DFT results

Sr2Sb2O2S3 in C2/m | DFT-r2SCAN | calculated largest energy gap near the Fermi level 1.337 eV | calculated E_gap (HOMO-LUMO) 1.337 eV; vs expt.: Sr2Sb2O2S3 (P21/c): band gap 2.44 eV (powder, diffuse reflectance)
TaNbAu in P4/nmm, no. 129 | PET-MAD-S 1.6 (machine-learned potential) | elastic stiffness constant C44 57.22 GPa | Poisson's ratio νH in the Hill approximation 0.361 | isotropic aggregate VP 3.852 km s⁻¹ | transverse acoustic velocity vT in polycrystalline form 1.794 km s⁻¹ | Debye temperature ΘD from the average sound velocity 230.5 K
DyTiO3Cl in C2/m, no. 12 | DFT-r2SCAN | modulus of rigidity (G) 44.4 GPa | Young's modulus of elasticity 117 GPa | transverse contraction ratio 0.31 | ρ 5.47 g/cc | bulk modulus −V(∂P/∂V) 99.4 GPa | universal elastic anisotropy index 0.59
Ba(OH)2·3H2O in Pnma, no. 62 | r2SCAN+rVV10 | electron effective mass m* 0.46 m₀
Fd-3m ZnGa2O4(100) on Ima2 Ba2In2O5(100) | r2SCAN+rVV10 | shortest film–substrate distance 1.97 Å
4H-SiC, nitrogen-nitrogen pair (N_i–N_i) | DFT-HSE06 (remark: N_i can rearrange into a lower defect) | E_bind (isolated defects minus complex) for Fermi level at the conduction band minimum 0.96 eV | E_bind (isolated defects minus complex) for neutral pair from neutral constituents 2.42 eV
CrVO4-type InVO4, nickel-for-indium substitution (Ni_In) | r2SCAN with HSE06 band edges | no. of unpaired e⁻ (charge +1) 0.00 | no. of unpaired e⁻ (charge 0) 1 | no. of unpaired e⁻ (charge -1) 2
Pb4HgS3Se2 in R3m, no. 160 | AM05 | formation energy -0.41 eV/atom
CuHg2InSe4 in I-4, no. 82, biaxially strained by +1% in the (001) plane | SevenNet-0 (machine-learned potential) | frequency of the lowest Γ-point optical mode (negative values denote imaginary frequencies) 25.53 1/cm
Mg5Pt4Au in P4/mmm, no. 123 | DFT-r2SCAN | hyperbolic bandwidth 0.00 eV | mean imaginary dielectric constant ε₂ due to interband transitions at wavelengths of 800 to 2500 nm 33
BiScO4(012) slab in Pca21, no. 29 | HSE06, as a correction to r2SCAN | surface ionisation potential at the HSE06 level 8.29 eV | surface EA (HSE06) 5.75 eV
CaAg2NpS4 in I-4m2, no. 119 | DFT-r2SCAN | me* (DOS) 3.1 m₀ | effective DOS Nc (T = 300 K) 1.4e+20 cm⁻³ | energy distance to the next-lowest conduction band with the same spin orientation 0.03 eV | energy separation to the opposite-spin conduction band minimum 0.89 eV | effective mass (holes) 0.72 m₀ | valence band DOS mass 1.7 m₀
BaSb2Al2O7 in R32, no. 155, [11-20] axis strained uniaxially by -1.2% | DFT-r2SCAN | unit cell dimension c 24.09 Å | ρ 4.411 g/cc | mean nearest-neighbour (NN) spacing 1.868 Å | shortest Al–neighbor distance in the first coordination shell 1.716 Å | d_max from Al to its first coordination shell 1.767 Å | ⟨ε⊥⟩ 0.387 %
CuIn in P63/mmc, no. 194, [1-100] axis strained uniaxially by +3% | DFT-HSE06 | calculated VBM–CBM gap 0.00 eV
ScAlB4 in Pbam, no. 55 | DFT-r2SCAN | PDOS(EF) of scandium 3d orbitals per eV per atom of Sc 0.42 | PDOS(EF) of aluminum 3p orbitals per eV per atom of Al 0.047 | PDOS(EF) of boron 2p orbitals per eV per atom of B 0.090
Ni3PdZn4As4 in P-43m | DFT (LDA) | density of states N(E) averaged over approximately EF ± 0.4 eV 0.338 states/eV per atom | ΔH_mix relative to NiZnAs (F-43m) and PdZnAs (F-43m) 1.320 meV atom⁻¹
RbBiF6 in R-3, no. 148, mobile electrons | r2SCAN + spin-orbit coupling | Seebeck coefficient at 600 K and a carrier concentration of 1e+18 cm⁻³ -609 μV/K | Seebeck coefficient at 600 K and a carrier concentration of 1e+19 cm⁻³ -412 μV/K | Seebeck coefficient at 600 K and a carrier concentration of 1e+20 cm⁻³ -221 μV/K | Seebeck coefficient at 600 K and a carrier concentration of 1e+21 cm⁻³ -71 μV/K
C15H19NO3 in P21 | r2SCAN+rVV10 | electric field gradient (EFG) Vzz at nitrogen nuclei -10.7 ×10²¹ V/m² | EFG asymmetry parameter η at the N site 0.03 | absolute value of the nuclear quadrupole coupling constant of nitrogen 5.30 MHz | highest pure quadrupole resonance frequency of nitrogen 4.01 MHz
LiBiF6 in R-3, no. 148 | DFT-r2SCAN | single-crystal elastic constant C15 -1.5 GPa
Bi2Ga2Te3S3 in Pm, no. 6 | r2SCAN+rVV10 | V/N 26.9 Å3/atom
RbTlF2 in Amm2, no. 38 | optB88-vdW (remark: doubtful: it relaxed to a cell whose proportions differ from the given one's by over 8%) | V/N 22.6 Å3/atom
V2OF5 in P1 | r2SCAN+U | opposite-spin valence band edge below the VBM 0.01 eV | width of the fully spin-polarized energy window above the CBM 0.26 eV
moschelite (HgI) in I4/mmm, no. 139 | r2SCAN+rVV10 | me* (DOS) 0.61 m₀ | effective DOS Nc (T = 300 K) 1.2e+19 cm⁻³ | energy distance from the lowest conduction band to the next 3.31 eV | effective mass (holes) 0.66 m₀ | valence band DOS mass 2.6 m₀ | hole effective density of states (Nv) at 300 K 1e+20 cm⁻³
FeNi9Zn2 in P4/mmm | PBEsol+DMFT | max. long-lived d moment (PM state) 2.374 Bohr magnetons | largest instantaneous d-shell magnetic moment 2.652 Bohr magnetons